Simulation summary

Calculations on V₈Mo₄Cr (space group C2/m, #12) with PBEsol yield a bulk elastic modulus of 228 GPa.
With r2SCAN, we obtain for Mg₃Ag₅Sn (space group P6₃/mcm, #193) an interband contribution to ε_2 at 0.5 eV of 83, an interband contribution to ε_2 at 0.75 eV of 66, an interband contribution to ε_2 at 1 eV of 47, an interband contribution to ε_2 at 1.25 eV of 43, an interband contribution to ε_2 at 1.5 eV of 36 and an interband contribution to ε_2 at 2 eV of 18.
Calculations on Sn-119 Moessbauer spectrometry of Y₂PdSn (space group P2₁/m, #11) with r2SCAN yield a Sn Mössbauer isomer shift with respect to CaSnO₃ or SnO₂ of 1.80 mm/s, a quadrupolar splitting for Sn of 0.33 mm/s, a zz component of the Sn electric-field-gradient tensor in its principal axis system of -4.02 ×10²¹ V/m² and an asymmetry parameter of the electric field gradient at Sn of 0.16.
Calculations on the (10-10) surface of Au5Cu (space group P-62m) (8.5 Å film) with optB88-vdW yield an E_vac − E_F of 5.40 eV.
With r²SCAN+rVV10, we obtain for Pm-3m Ti3AlN(100) on P-4m2 InGaSb2(001) [zincblende (100)] (remark: this method failed a lab check: work of separation) an ideal work of separation of 1.99 J/m².
Calculations on Sr₂(O₂)F₂ (space group C2/m, #12) with DD-r²SCANH with spin-orbit coupling yield a bandgap difference (lowest direct − fundamental, DD-r2SCANH) of 0.34 eV.
With r2SCAN, we obtain for AlMnSb₂O₈ (space group Cmmm, #65) (with the lattice vectors of CrMnSb₂O₈) a largest on-site spin moment of 3.761 μ_B.
With r²SCAN+rVV10, we obtain for a film of tetragonal AgGaS₂(110) on chalcopyrite MgGeP₂(110) a work of separation W_sep of 1.56 J/m², a shortest interatomic distance across the interface of 2.31 angstrom and an interfacial dipole step Δ_dip of 0.34 eV.
Calculations on Sc₂ZnB₆ (space group Pbam, #55) with r2SCAN yield an interband contribution to ε_2 at 0.5 eV of 46, an interband contribution to ε_2 at 0.75 eV of 32, an interband contribution to ε_2 at 1 eV of 21, an interband contribution to ε_2 at 1.25 eV of 22, an interband contribution to ε_2 at 1.5 eV of 15 and an interband contribution to ε_2 at 2 eV of 11.
Calculations on KMgFe₂Cl₈ (space group C2/m, #12) with r²SCAN+U+rVV10 yield a per-atom electron population of the occupied K(3p) states of 6.0, an E_F-referenced center of mass of the occupied K 3p partial DOS of -12.81 eV, a per-atom electron population of the occupied Fe(3d) states of 5.9, an E_F-referenced center of mass of the occupied Fe 3d partial DOS of -5.56 eV, a per-atom electron population of the occupied Cl(3p) states of 5.6 and an E_F-referenced center of mass of the occupied Cl 3p partial DOS of -2.99 eV.
Calculations on BaIr₂AsP (space group I4mm, #107) with r2SCAN yield a reflectance at a wavelength of 450 nm of 34 %, a reflectance at a wavelength of 550 nm of 37 %, a reflectance at a wavelength of 633 nm of 40 % and a reflectance at a wavelength of 650 nm of 41 %.
Calculations on Nb12AuSn3 (space group Pmmm) with r2SCAN yield a magnetisation μ_0M of 0.021 T and a Fermi-level spin polarization of 1 %.
With r2SCAN, we obtain for BaB₂C₄ (space group P6̄, #174) a crystal density of 3.69 g cm⁻³ and an E_coh per atom of 6.66 eV per atom.
With r²SCAN+rVV10, we obtain for a neutral vacancy on the Se sublattice in MgCd₂Se₂S (space group Cmc2₁, #36) (selenium-rich environment) an E_f (unrelaxed) of 4.11 eV and a total magnetic moment change ΔM of 0.0 μ_B.
Calculations on the Pt(100)–1L PdSe₂ interface with r²SCAN+rVV10 with HSE06 band edges (remark: the sheet didn't stay whole; this method failed a lab check: a barrier's change between two contacts, against spectra) yield a Schottky barrier Φ_n of 1.171 eV and a Schottky barrier Φ_p of 1.074 eV.
With r2SCAN, we obtain for Ag₃TiS₄ (space group I4̄2m, #121) a mean imaginary dielectric constant ε₂ due to interband transitions at wavelengths of 800 to 2500 nm of 6.1.
Calculations on R3m NiS(02-21) on F-43m InSb(110) with r²SCAN+rVV10 (remark: this method failed a lab check: work of separation) yield an ideal work of separation of 0.711 J/m².
Calculations on the NiSi(011)–Cr(110) interface with r²SCAN+rVV10 (remark: this method failed its lab check) yield an ideal work of separation of 3.49 J/m², a work of adhesion (capped at twice the metal surface energy) of 3.49 J/m² and a contact angle of 83 deg.
With rev-vdW-DF2, we obtain for Se (space group C2/m) a volume per atom of 28.5 Å³/atom. In experiments on Se (P21/c), the volume is 30.28 Å³/atom (diffraction).
Calculations on Ti₄NbIn₃ (space group I4/mmm, #139) with r²SCAN+rVV10 yield an E_f of -0.25 eV per atom.
Calculations on MnCr₂Se₄ (space group Fd3̄m, #227) with r2SCAN yield an E_f of -0.90 eV per atom.
Calculations on Ag₂GeS₃ (space group Imm2, #44) with PET-MAD-S 1.6 (machine-learned potential) yield a volume per atom of 22.3 Å³/atom. As measured, Ag2GeS3 (Cmc21) has a volume of 22.06 Å³/atom (diffraction).
With r²SCAN+rVV10, we obtain for a film of C15 MgCu₂(111) on rhombohedral GeSb₂Te₄(0001) a shortest interatomic distance across the interface of 2.65 angstrom.
Calculations on the (100) surface plane of BiCuS₂ (space group Pnma, #62) (top layer S, then S and Bi₂Cu₂) with r²SCAN+rVV10 yield an E_surf of 0.56 J/m².
Calculations on I41/amd Mg2NF(001) on Pbam PbZrO3(001) with r²SCAN+rVV10 yield an ideal work of separation of 2.61 J/m², a shortest interatomic distance across the interface of 1.97 angstrom and an interface dipole (ID) of -0.63 eV.
With HSE06, we obtain for Cl on S's site next to Ti on Mo's site in 2H-MoS2 (space group P63/mmc) a pairing energy (Fermi level at the valence band maximum, energy released on pairing) of 0.80 eV, a pairing energy (Fermi level in the middle of the gap, energy released on pairing) of 1.43 eV, a pairing energy (Fermi level at the conduction band minimum, energy released on pairing) of 0.89 eV and a pairing energy (neutral defects, energy released on pairing) of 1.69 eV.
Calculations on Cl substituting for S (next to 1 Re and 2 W) in a sheet of TaWReS6 (1 in 30) with PBEsol (remark: doubtful) yield an electron affinity (EA) of 4.41 eV.
Calculations on Heusler Ru₂FeSn with r2SCAN yield a Ru 4d contribution to N(E_F) in states per eV per Ru atom of 0.77, a Fe 3d contribution to N(E_F) in states per eV per Fe atom of 0.15, a Sn 5s contribution to N(E_F) in states per eV per Sn atom of 0.013 and a Sn 5p contribution to N(E_F) in states per eV per Sn atom of 0.080.
Calculations on a film of cubic ScSb(100) on monoclinic Bi₂Se₃O₁₀(110), lattice match 2 with r²SCAN+rVV10 yield a shortest interatomic distance across the interface of 1.98 angstrom and an interface dipole (ID) of 0.281 eV.
With r2SCAN, we obtain for NaGeH (space group P21/m) a frequency of the lowest Γ-point optical mode (negative values denote imaginary frequencies) of 115.2 cm⁻¹.
With r²SCAN+rVV10 shifted to the HSE06 gap, we obtain for C₁₆H₁₄F₆N₄O₆S₂Te₂ (space group P1̄, #2) a theoretical absorption onset relative to the band gap of 0.08 eV, a photon energy hν at the 10 per micron onset of direct absorption of 2.17 eV and a theoretical maximum power conversion efficiency of a 0.5 μm thick solar cell from direct absorption of 19.9 %.
Calculations on Ir-193 Moessbauer spectrometry of BaCuIrO₆ (space group C2, #5) with r2SCAN yield an isomer shift at Ir nuclei with respect to a metallic Ir absorber of 1.62 mm/s.